When F incorporated on the O sublattice in Li<sub>2</sub>Mg<sub>2</sub>P<sub>3</sub>O<sub>9</sub>N (space group P2<sub>1</sub>3) (12b position, fractional coordinates 0.01, 0.89, 0.21) is calculated with HSE06, the E(+/-) - E<sub>VBM</sub> is 4.30 eV and the E<sub>CBM</sub> - E(+/-) is 3.16 eV.

When a film of a-Al<sub>0.8</sub>Ge<sub>0.2</sub>O<sub>1.6</sub> on Ge is calculated with dielectric-dependent PBE0 (remark: a learned potential made the glass; this method failed its lab check), the computed energy gap of the insulator is 6.796 eV.

We ran r²SCAN+U on LiScVCl6 (space group P-31c) and found that its average spin moment per V atom including induced moments is 3 μB.

We ran r2SCAN on Sr<sub>2</sub>AgGa<sub>3</sub>Al<sub>4</sub> (space group P-4m2) and found that its 4d orbital population per Ag atom (occupied states) is 9.7, its barycentre of the filled part of the Ag 4d band referenced to the Fermi energy is -5.49 eV, its 4s orbital population per Ga atom (occupied states) is 1.1, its barycentre of the filled part of the Ga 4s band referenced to the Fermi energy is -6.79 eV, its 4p orbital population per Ga atom (occupied states) is 2.6 and its barycentre of the filled part of the Ga 4p band referenced to the Fermi energy is -2.90 eV.

We ran r²SCAN+rVV10 on GdSiBr (space group P-3m1) and found that its E<sub>exfol</sub> is 14.5 meV/Å² and its exfoliation energy per unit area without the van der Waals term is 1.89 meV/Å².

When ReI3 (space group R-3m) is calculated with r2SCAN, the computed smallest valence-to-conduction band separation at the same k-point is 1.00 eV.

Measurements on Ga2S3 (Cc) find a volume of 21.34 Å³/atom (294 K, diffraction). We ran PET-OMat-S (machine-learned potential) on α′-Ga<sub>2</sub>S<sub>3</sub> (space group Cc) and found that its V/N is 23 Å³ per atom.

When a Pb-site vacancy in orthorhombic PbO (at the allowed chemical potentials that minimize its formation energy) is calculated with r²SCAN+rVV10 with HSE06 band edges, the formation energy with the Fermi level at midgap is 1.60 eV.

When Sr<sub>12</sub>Ag<sub>6</sub>Al (space group Im-3) is calculated with r2SCAN, the Im ε<sub>inter</sub> at ħω = 3 eV is 4.7 and the Im ε<sub>inter</sub> at ħω = 5 eV is 2.3.

When KScO<sub>2</sub> (space group R-3m) is calculated with r2SCAN, the elastic tensor component C<sub>11</sub> is 237 GPa, the elastic tensor component C<sub>12</sub> is 66.1 GPa, the elastic tensor component C<sub>13</sub> is 42.4 GPa, the elastic tensor component C<sub>33</sub> is 211 GPa, the elastic tensor component C<sub>44</sub> is 49.9 GPa and the elastic tensor component C<sub>14</sub> is 8.8 GPa.

When La incorporated on the Sr sublattice in SrCu<sub>2</sub>GeSe<sub>4</sub> (space group Ama2) is calculated with HSE06 (remark: further charges may be stable), the E(+/-) - E<sub>VBM</sub> is 1.62 eV and the E<sub>CBM</sub> - E(+/-) is 0.08 eV.

Measurements on Pb2O(SO4) (C2/m) find a volume of 15.61 Å³/atom (diffraction). We ran r2SCAN on lanarkite (Pb<sub>2</sub>O(SO<sub>4</sub>)) and found that its V/N is 16 Å³ per atom.